{"formula": "Ca2NF", "sg": "R-3m", "xc": "r2SCAN meta-GGA", "distance to the next valence band [eV]": 0.00}
{"formula": "Y₆GaAl₂", "sg": "Immm", "xc": "r2SCAN meta-GGA", "width of hyperbolic range [eV]": 0.00, "mean interband ε2 from 800 to 2500 nm": 37}
{"formula": "Ba₂LaO₃", "sg": "Immm", "xc": "r2SCAN meta-GGA", "mean phonon frequency [cm-1]": 181, "Debye temperature of the mean phonon frequency [K]": 348, "widest phonon gap [cm-1]": 0, "zero point energy [meV/atom]": 33.7, "isochoric specific heat at 298 K [J/(g K)]": 0.301}
{"formula": "α-niobium dioxide", "case": "-0.5% biaxial strain in the (001) plane", "xc": "DFT (PBEsol)", "volume [Å³ per atom]": 11.5, "lab value": "unstrained NbO2 (I41/a): volume 11.71 Å³/atom (diffraction)"}